First-principles data

At the hybrid DFT (HSE06) level, cubic Cu1 Ir1 in No. 221 (remark: doubtful: it includes the strain energy of another functional's geometry) shows a formation energy of 0.34 eV/atom.
At the r2SCAN with HSE06 band edges level, orthorhombic As1 Mg2 N3 in No. 36 shows a p type limit above valence band of 0.73 eV and a n type limit below conduction band of 0.42 eV.
According to r2SCAN+rVV10, monoclinic Cl6 Cs1 K2 Na3 in No. 12 has an electron density of states mass of 0.43 m_e, an effective density of conduction states at 300 K of 7.1e+18 per cm³, a distance to the next conduction band of 0.72 eV, a hole mass of 2.2 m_e, a hole density of states mass of 5.8 m_e and an effective density of valence states at 300 K of 3.5e+20 per cm³.
At the r2SCAN+rVV10 level, tetragonal Ba1 F1 Na1 Te1 in No. 129 shows a formation energy of -2.53 eV/atom.
At the r2SCAN+rVV10 level, monoclinic Co1 Mn1 Ni1 Te3 in No. 11 shows a mean Bader charge (Ni) of -0.12 e, a mean Bader charge (Co) of 0.23 e, a mean Bader charge (Mn) of 0.85 e and a mean Bader charge (Te) of -0.32 e.
At the r2SCAN+rVV10 level, C10H24BrN2NaO5 in C2 shows a mean Bader charge (Na) of 0.90 e, a mean Bader charge (C) of 0.53 e, a mean Bader charge (O) of -1.29 e, a mean Bader charge (N) of -1.04 e, a mean Bader charge (H) of 0.13 e and a mean Bader charge (Br) of -0.77 e.
At the r2SCAN+rVV10 level, hexagonal Ag1 Mg3 Sb3 in No. 187 shows a net magnetic moment of 0.00 μB/atom.
According to DFT (r2SCAN), monoclinic Nb1 O6 Sm1 Sr2 in No. 14 has a quadrupole coupling size (Nb) of 13.2 MHz and a highest NQR line (Nb) of 2.10 MHz.
According to r2SCAN with HSE06 band edges, the Cr_Ga defect in monoclinic Ga2S3 in No. 9 (site 4a at 0.16 0.4 0.49) has an emission width at 300 K (hole capture at charge -1) of 0.35 eV.
At the DFT (r2SCAN) level, HfMnCu4 in F-43m shows a volume of 13.6 Å³/atom.
At the hybrid DFT (HSE06) level, monoclinic SrCrO4 shows a calculated band gap of 4.28 eV. Experimentally, it has an optical gap of 2.45 eV (taken as an indirect gap, at an unstated temperature, by optical absorption, on a single crystal).
At the DFT (r2SCAN) level, Zr2NiZn3 in P63/mmc shows a quadrupole coupling size (Ni) of 1.94 MHz, a highest NQR line (Ni) of 0.969 MHz, a field gradient Vzz (Zn) of 2.67 ×10²¹ V/m², a field gradient's asymmetry (Zn) of 0.83, a quadrupole coupling size (Zn) of 7.87 MHz and a highest NQR line (Zn) of 2.14 MHz.
According to DFT (r2SCAN), In4GaN5 in Immm has a density of 8.285 g/cm³, a mean distance to the nearest neighbour of 2.250 Å, a lattice constant a of 3.224 Å, a lattice constant b of 4.599 Å, a lattice constant c of 16.20 Å and a mean distance from the In site to its 6 nearest neighbours of 2.308 Å.
At the DFT (r2SCAN) level, Mn4Se2S3 in C2/m shows an elastic constant (C44) of 33.0 GPa, an elastic constant (C55) of 26.4 GPa, an elastic constant (C66) of 35.0 GPa, an elastic constant (C15) of 3.0 GPa, an elastic constant (C25) of 2.7 GPa and an elastic constant (C35) of 2.4 GPa.
At the DFT (r2SCAN) level, rhombohedral Na6 O6 W1 in No. 148 shows a density of 4.17 g/cm³, an energy above competing phases of 5 meV/atom and a cohesive energy of 4.40 eV/atom.
At the r2SCAN+rVV10 level, Hf6AlP2 in P-62c shows a density of 11.61 g/cm³, an energy above competing phases of 31 meV/atom, a cohesive energy of 6.50 eV/atom and a states at Fermi level of 0.24 per eV per atom.